{"compound": "CoThS3", "space_group": "Cmcm", "method": "r2SCAN", "density [g cm⁻³]": 6.52, "energy above the convex hull of competing phases [meV per atom]": 94, "cohesive energy [eV atom⁻¹]": 5.41}
{"compound": "Hg4SeF6", "space_group": "Fd-3m", "method": "r2SCAN", "density [g cm⁻³]": 8.57, "energy above the convex hull of competing phases [meV per atom]": 24, "cohesive energy [eV atom⁻¹]": 2.26}
{"compound": "LiBe2B2", "space_group": "I41/amd", "method": "PBEsol", "magnetic moment per atom [μ_B/atom]": 0.00}
{"compound": "FeNiSb2", "space_group": "Pmma", "method": "r2SCAN", "density [g cm⁻³]": 8.42, "energy above the convex hull of competing phases [meV per atom]": 57, "cohesive energy [eV atom⁻¹]": 3.69, "total density of states (TDOS) at E_F [per eV per atom]": 0.47}
{"compound": "Ni2Ga", "space_group": "P2/m", "method": "r2SCAN", "density [g cm⁻³]": 9.10, "energy above the convex hull of competing phases [meV per atom]": 64, "cohesive energy [eV atom⁻¹]": 4.32, "total density of states (TDOS) at E_F [per eV per atom]": 0.63}
{"compound": "AsTeI", "space_group": "P21/m", "method": "HSE06", "calculated VBM–CBM gap [eV]": 1.32}
{"compound": "orthorhombic TiNiSi", "space_group": "Pnma", "method": "r2SCAN+rVV10", "E_form [eV atom⁻¹]": -0.88}
{"compound": "ThTe", "space_group": "P-6m2", "method": "r2SCAN", "transport spin polarization (negative if minority spins dominate) [%]": 0.0}
{"compound": "arsenic complexed with magnesium in GaN", "method": "VASP (PBE+U)", "defect level above the VBM [eV]": 0.8948, "hole capture barrier height [eV]": 0.265, "log₁₀ of the hole capture coefficient C_p [cm³/s]": -7.62, "E_em [eV]": 2.08}
{"compound": "FePS", "space_group": "P21/c", "method": "r2SCAN+rVV10", "E_form [eV atom⁻¹]": -0.54}
{"compound": "CaMnP2O7", "space_group": "P-1", "method": "r2SCAN+U", "mean atomic volume [Å³/atom]": 11.8, "measured": "volume 11.81 Å³/atom (diffraction)"}
{"compound": "BaPd3As2", "space_group": "P6/mmm", "method": "r2SCAN", "density [g cm⁻³]": 8.26, "cohesive energy [eV atom⁻¹]": 3.98, "total density of states (TDOS) at E_F [per eV per atom]": 0.49}
{"compound": "La2BiO3Br3", "space_group": "P21/m", "method": "r2SCAN", "mean atomic volume [Å³/atom]": 22.4}
{"compound": "SrNi3O4", "space_group": "Pm-3n", "method": "PBE", "density [g cm⁻³]": 6.24, "cohesive energy [eV atom⁻¹]": 4.78, "total density of states (TDOS) at E_F [per eV per atom]": 0.22}
{"compound": "AgNiFeF6", "space_group": "P42nm", "method": "r2SCAN+U", "magnetic moment per atom [μ_B/atom]": 0.33}
{"compound": "KCaBi", "space_group": "P4/nmm", "method": "r2SCAN", "density [g cm⁻³]": 3.90, "energy above the convex hull of competing phases [meV per atom]": -64, "cohesive energy [eV atom⁻¹]": 2.62}